With HSE06, we obtain for Li<sub>3</sub>TaSeS<sub>3</sub> [R3m] a theoretical band gap E<sub>g</sub> of 3.96 eV.
Calculations on Zn<sub>2</sub>SnO<sub>4</sub> [I-42m] with DD-r²SCANH yield a theoretical band gap E<sub>g</sub> of 3.76 eV.
Calculations on Ni<sub>7</sub>Zn<sub>2</sub>Ga<sub>3</sub> [Fmmm] with r²SCAN yield a theoretical band gap E<sub>g</sub> of 0.00 eV.
Calculations on rock salt RbCl [Fm-3m] with rev-vdW-DF2 yield a theoretical band gap E<sub>g</sub> of 4.79 eV. In experiments on it, the band gap is 8.2 eV (rocksalt, 80 K, direct, Γ15(3/2)-Γ1 interband threshold, optical absorption).
With HSE06, we obtain for Zr<sub>3</sub>Se<sub>4</sub> [Cmmm] a theoretical band gap E<sub>g</sub> of 0.00 eV.
Calculations on K2MgO2 [Ibam] with r²SCAN yield a theoretical band gap E<sub>g</sub> of 3.40 eV.
With r²SCANh, we obtain for PbAlO(BO<sub>3</sub>) [Pnma] a theoretical band gap E<sub>g</sub> of 4.10 eV.
Calculations on ScVO<sub>4</sub> [P2/c] (-1.6% uniaxial strain along [010]) with MN15-L yield a theoretical band gap E<sub>g</sub> of 2.68 eV. When unstrained ScVO4 (I41/amd) is measured, the optical gap is 3.49 eV (77 K, lowest band of the luminescence excitation spectrum).
Calculations on BaMn<sub>2</sub>V<sub>2</sub>O<sub>8</sub> [I4<sub>1</sub>/acd] with HSE06 yield a theoretical band gap E<sub>g</sub> of 3.49 eV.
Calculations on Pt<sub>3</sub>Au<sub>2</sub>Cu [P-3m1] (-1.5% uniaxial strain along [1-100]) with HSE06 yield a theoretical band gap E<sub>g</sub> of 0.00 eV.
With SCAN, we obtain for CdScBi [P4/nmm] a theoretical band gap E<sub>g</sub> of 0.00 eV.
Calculations on K<sub>2</sub>TlMnBr<sub>6</sub> [P-1] with HSE06 yield a theoretical band gap E<sub>g</sub> of 0.57 eV.